Simulation summary

When wilhelmkleinite (ZnFe2(AsO4)2(OH)2) is calculated with r²SCAN+U and HSE06, the electronic contribution to the dielectric constant is 3.61, the ionic dielectric constant is 6.60, the refraction index is 1.90, the birefringence Δn is 0.037, the reflectance in the transparent region below the gap is 0.096 and the electronic polarisability is 20.9 Å³ per formula unit. Experiment gives ZnFe2(AsO4)2(OH)2 (phase not stated) a refractive index of 1.94 (at 589 nm, only one index listed).

We ran HSE06 hybrid DFT on TlSbTe2 [R-3m] and found that its electronic contribution to the dielectric constant is 28.0, its refraction index is 5.29, its birefringence Δn is 0.313, its reflectance in the transparent region below the gap is 0.465 and its electronic polarisability is 28.6 Å³ per formula unit.

When C2H9NO6P2 [P-1] is calculated with HSE06 hybrid DFT, the electronic contribution to the dielectric constant is 2.48, the refraction index is 1.57, the birefringence Δn is 0.035, the reflectance in the transparent region below the gap is 0.050 and the electronic polarisability is 13.7 Å³ per formula unit.

When CrNbF6 [P-1] is calculated with HSE06 hybrid DFT, the electronic contribution to the dielectric constant is 2.44, the refraction index is 1.56, the birefringence Δn is 0.069, the reflectance in the transparent region below the gap is 0.048 and the electronic polarisability is 8.95 Å³ per formula unit.

We ran r2SCAN meta-GGA on InNbO4 [Pnc2] and found that its electronic contribution to the dielectric constant is 4.82, its ionic dielectric constant is 14.3, its refraction index is 2.20, its birefringence Δn is 0.128, its reflectance in the transparent region below the gap is 0.140 and its electronic polarisability is 9.76 Å³ per formula unit.

We ran r²SCAN and r²SCAN+rVV10 on YZnInTe3 [Pnma] and found that its electronic contribution to the dielectric constant is 10.2, its ionic dielectric constant is 17.7, its refraction index is 3.19, its birefringence Δn is 0.121, its reflectance in the transparent region below the gap is 0.274 and its electronic polarisability is 33.3 Å³ per formula unit.

When SrCaMgP2 [Cmc2_1] is calculated with r²SCAN and r²SCAN+rVV10, the electronic contribution to the dielectric constant is 7.09, the ionic dielectric constant is 7.48, the refraction index is 2.66, the birefringence Δn is 0.021, the reflectance in the transparent region below the gap is 0.206 and the electronic polarisability is 19.7 Å³ per formula unit.

When La7HgBr12 [R-3] is calculated with r²SCAN+rVV10 shifted to the HSE06 gap, the electronic contribution to the dielectric constant is 30.0, the refractive index n (λ = 589 nm) is 1.68, the Δn(λ → ∞) is 5.160, the refractive-index anisotropy at 589 nm is 0.273, the photon energy at which the direct absorption coefficient reaches 1 μm⁻¹ is 0.18 eV and the calculated absorption threshold measured from the band-gap energy is 0.04 eV.

We ran HSE06 hybrid DFT on SiP2O7 [P2_1/c] and found that its electronic contribution to the dielectric constant is 2.87, its refraction index is 1.69, its birefringence Δn is 0.017, its reflectance in the transparent region below the gap is 0.066 and its electronic polarisability is 8.63 Å³ per formula unit.

We ran r²SCAN+U and HSE06 on orthorhombic BiMnO3 and found that its electronic contribution to the dielectric constant is 7.07, its ionic dielectric constant is 66.1, its refraction index is 2.66, its birefringence Δn is 0.141, its reflectance in the transparent region below the gap is 0.206 and its electronic polarisability is 9.67 Å³ per formula unit.

When Ge2SiO6 [C2/c] is calculated with r2SCAN meta-GGA, the electronic contribution to the dielectric constant is 2.49, the ionic dielectric constant is 2.21, the refraction index is 1.58, the birefringence Δn is 0.038, the reflectance in the transparent region below the gap is 0.050 and the electronic polarisability is 10.7 Å³ per formula unit.

When 1T-ZrS2 [P-3m1] is calculated with HSE06 hybrid DFT, the electronic contribution to the dielectric constant is 7.34, the refraction index is 2.71, the birefringence Δn is 0.752, the reflectance in the transparent region below the gap is 0.212 and the electronic polarisability is 11.1 Å³ per formula unit. Experimentally, it has an electronic permittivity of 9.23 (CdI2 type, in the basal plane, 298 K, infrared reflectance) and a refractive index of 3.14 (at 589 nm, middle principal value).

We ran HSE06 hybrid DFT on Ca2HfTiO6 [P21/c] and found that its electronic contribution to the dielectric constant is 4.38, its refraction index is 2.09, its birefringence Δn is 0.011, its reflectance in the transparent region below the gap is 0.125 and its electronic polarisability is 15.1 Å³ per formula unit.

We ran HSE06 hybrid DFT on AgZnAlF6 [P-31c] and found that its electronic contribution to the dielectric constant is 2.13, its refraction index is 1.46, its birefringence Δn is 0.020, its reflectance in the transparent region below the gap is 0.035 and its electronic polarisability is 7.71 Å³ per formula unit.

When RhPSe [P2_13] is calculated with r2SCAN meta-GGA, the electronic contribution to the dielectric constant is 17.4, the ionic dielectric constant is 3.13, the refraction index is 4.17, the birefringence Δn is 0.000, the reflectance in the transparent region below the gap is 0.376 and the electronic polarisability is 9.98 Å³ per formula unit.

When Mn(PF6)2 [P-1] is calculated with r²SCAN+U+rVV10 and HSE06, the electronic contribution to the dielectric constant is 1.98, the ionic dielectric constant is 2.50, the refraction index is 1.41, the birefringence Δn is 0.010, the reflectance in the transparent region below the gap is 0.028 and the electronic polarisability is 10.0 Å³ per formula unit.

When UMo5O16 [P2] is calculated with r²SCAN+U and HSE06, the electronic contribution to the dielectric constant is 6.00, the ionic dielectric constant is 9.74, the refraction index is 2.45, the birefringence Δn is 0.612, the reflectance in the transparent region below the gap is 0.176 and the electronic polarisability is 43.8 Å³ per formula unit.

We ran HSE06 hybrid DFT on YWN3 [Ama2] and found that its electronic contribution to the dielectric constant is 6.25, its refraction index is 2.50, its birefringence Δn is 0.145, its reflectance in the transparent region below the gap is 0.184 and its electronic polarisability is 11.2 Å³ per formula unit.

When ZrMo2O8 [C2/c] is calculated with r2SCAN meta-GGA, the electronic contribution to the dielectric constant is 4.55, the ionic dielectric constant is 9.07, the refraction index is 2.13, the birefringence Δn is 0.078, the reflectance in the transparent region below the gap is 0.131 and the electronic polarisability is 18.6 Å³ per formula unit.

When Na2Ba6Nb2O9(PO4)2 [P-3m1] is calculated with r2SCAN meta-GGA (remark: has imaginary modes), the electronic contribution to the dielectric constant is 3.55, the refraction index is 1.88, the birefringence Δn is 0.022, the reflectance in the transparent region below the gap is 0.094, the electronic polarisability is 46.9 Å³ per formula unit and the highest LO frequency of the IR-active modes is 1139 cm^-1.

We ran r2SCAN meta-GGA on Nb3Sb3O13 [Cm] (remark: has imaginary modes) and found that its electronic contribution to the dielectric constant is 4.56, its refraction index is 2.13, its birefringence Δn is 0.211, its reflectance in the transparent region below the gap is 0.131, its electronic polarisability is 38.2 Å³ per formula unit and its highest LO frequency of the IR-active modes is 907 cm^-1.

We ran r2SCAN meta-GGA on Li3Sr2TaN4 [Pnnm] and found that its electronic contribution to the dielectric constant is 5.04, its ionic dielectric constant is 10.9, its refraction index is 2.24, its birefringence Δn is 0.053, its reflectance in the transparent region below the gap is 0.147 and its electronic polarisability is 18.6 Å³ per formula unit.

We ran r2SCAN meta-GGA on LiTi2(PO4)3 [R-3c] and found that its electronic contribution to the dielectric constant is 3.58, its ionic dielectric constant is 11.5, its refraction index is 1.89, its birefringence Δn is 0.033, its reflectance in the transparent region below the gap is 0.095 and its electronic polarisability is 24.2 Å³ per formula unit.

When La3AlO6 [Cmc2_1] is calculated with HSE06 hybrid DFT, the electronic contribution to the dielectric constant is 3.63, the refraction index is 1.91, the birefringence Δn is 0.015, the reflectance in the transparent region below the gap is 0.097 and the electronic polarisability is 17.4 Å³ per formula unit.

We ran r2SCAN meta-GGA on Li11TiP5 [Cm] and found that its electronic contribution to the dielectric constant is 7.66, its min. optical phonon freq. (Γ point) is 54 cm^-1, its maximum zone-center phonon frequency with LO-TO splitting is 518 cm^-1 and its mean polar phonon frequency is 75 cm^-1.

We ran HSE06 hybrid DFT on LiScO2 [I41/amd] and found that its electronic contribution to the dielectric constant is 3.70, its refraction index is 1.92, its birefringence Δn is 0.005, its reflectance in the transparent region below the gap is 0.100 and its electronic polarisability is 4.58 Å³ per formula unit.

We ran r2SCAN meta-GGA on CdTiO3 [Pmc21] and found that its electronic contribution to the dielectric constant is 6.20, its refraction index is 2.49, its birefringence Δn is 0.040, its reflectance in the transparent region below the gap is 0.182, its electronic polarisability is 8.34 Å³ per formula unit and its highest LO frequency of the IR-active modes is 762 cm^-1.

When Mg2OsH6 [Fm-3m] is calculated with HSE06 hybrid DFT, the electronic contribution to the dielectric constant is 4.66, the refraction index is 2.16, the birefringence Δn is 0.000, the reflectance in the transparent region below the gap is 0.134 and the electronic polarisability is 9.61 Å³ per formula unit.

When CoCr2Se3S [Cm] is calculated with HSE06 hybrid DFT, the electronic contribution to the dielectric constant is 10.9, the refraction index is 3.31, the birefringence Δn is 0.302, the reflectance in the transparent region below the gap is 0.287 and the electronic polarisability is 23.6 Å³ per formula unit.

When ZnInAlTe3Se [P1] is calculated with r²SCAN and r²SCAN+rVV10, the electronic contribution to the dielectric constant is 7.76, the ionic dielectric constant is 2.80, the refraction index is 2.79, the birefringence Δn is 0.128, the reflectance in the transparent region below the gap is 0.223 and the electronic polarisability is 34.9 Å³ per formula unit.

When YTiO3 [Cc] is calculated with r²SCAN+U and HSE06, the electronic contribution to the dielectric constant is 5.10, the ionic dielectric constant is 15.7, the refraction index is 2.26, the birefringence Δn is 0.237, the reflectance in the transparent region below the gap is 0.149 and the electronic polarisability is 8.79 Å³ per formula unit. Experiment gives YTiO3 (Pnma) an electronic permittivity of 4.1 (along a, 25 K, far-infrared ellipsometry).

We ran r2SCAN meta-GGA on KBi2CuS4 [Cmc21] and found that its electronic contribution to the dielectric constant is 9.91, its ionic dielectric constant is 84.3, its refraction index is 3.15, its birefringence Δn is 0.378, its reflectance in the transparent region below the gap is 0.268 and its electronic polarisability is 35.6 Å³ per formula unit.